1. ZnBeSi<sub>2</sub>N<sub>4</sub> (I-4), beryllium vacancy (VBe): r2SCAN with HSE06 band edges number of unpaired electrons per defect of charge +1 3, number of unpaired electrons per defect of charge 0 2, number of unpaired electrons per defect of charge -1 1, number of unpaired electrons per defect of charge -2 0.00
2. intermetallic ScZrRuZn (P4mm): r2SCAN plasma energy 4.01 eV, root mean square (RMS) electron velocity on the Fermi surface 4.09 ×10⁵ m/s, figure of merit ρ<sub>0λ</sub> 14.0 ×10⁻¹⁶ Ω m², lowest plasma frequency ω<sub>p</sub> 3.93 eV, largest intraband plasma frequency 4.15 eV, ρ<sub>0λ</sub> along the best axis 13.8 ×10⁻¹⁶ Ω m²
3. Pm-3m ScPt(111) on I4/mmm Bi2O2Te(101): r2SCAN+rVV10 closest atomic contact across the interface 1.89 Å
4. In<sub>4</sub>SbBi<sub>3</sub> (P-43m): HSE06 softest optical mode frequency at q = 0 (negative if unstable) 27.77 cm⁻¹
5. KSnSb (P63mc), temperature: 600, bands: hse06, carriers: electrons, doping: 19: AMSET without the carriers' screening of phonons (r2SCAN's bands fitted to HSE06's, with spin-orbit coupling) Seebeck coefficient calculated with AMSET at 600 K and an electron concentration of 10¹⁹ cm⁻³ -365 μV K⁻¹
6. intermetallic NiZn<sub>2</sub>Al (P4mm): r2SCAN magnetization M 0.00 μB/atom
7. Fm-3m CeO2(111) on P63/mmc MoSe2(0001): r2SCAN+rVV10 work of separation 0.37 J/m^2, closest atomic contact across the interface 3.08 Å, interfacial dipole energy 0.03 eV
8. intermetallic CoNiCuAl<sub>3</sub> (P3m1), +0.8% biaxial strain in the (11-20) plane: PBEsol resistivity ρ at 300 K 9.2 micro-ohm cm
9. intermetallic LaNiAl<sub>3</sub> (I4mm): r2SCAN interband part of Im ε(ω) at a photon energy of 3 eV 15, interband part of Im ε(ω) at a photon energy of 5 eV 9.6
10. HfGa2 (Cmcm): r2SCAN V/N 17.7 Å³/atom [expt.: HfGa2 (I41/amd): volume 17.36 Å³/atom (diffraction)]
11. Nd2Ir7 (R-3m): r2SCAN Fermi-level density of states 0.84 per eV per atom
12. Ba<sub>2</sub>InSbO (P2<sub>1</sub>/m), at 300 K: r2SCAN+rVV10 single-grain lattice thermal conductivity κ<sub>l</sub> (a axis, 100 nm grain) 1.3 W/mK, κ<sub>L</sub> along b in a single 100 nm grain 2.2 W/mK, c-axis κ<sub>ph</sub> within one 100 nm crystallite 1.1 W/mK
13. SnS (tin(II) sulfide) (Amm2): r2SCAN+rVV10 formation energy from the elements -0.43 eV/atom [expt.: SnS (Pnma): formation enthalpy -100 kJ/mol (298 K)]
14. intermetallic La<sub>12</sub>Fe<sub>3</sub>In<sub>2</sub> (I4/mmm): r2SCAN maximum local spin magnetic moment μ<sub>spin</sub> within a sphere 2.93 μB
15. Ca<sub>2</sub>CuO<sub>3</sub> (dicalcium cuprate) (Immm), (001) face, outermost layer O, subsurface Ca, from the bulk band edges: HSE06 conduction band minimum below the vacuum level 1.18 eV
16. intermetallic Mo<sub>2</sub>RuCo<sub>5</sub> (Amm2): PBEsol+DMFT largest lasting magnetic moment of any d shell in the paramagnetic regime 0.316 μB, max. instantaneous d moment 1.772 μB, mass enhancement m*/m 1.506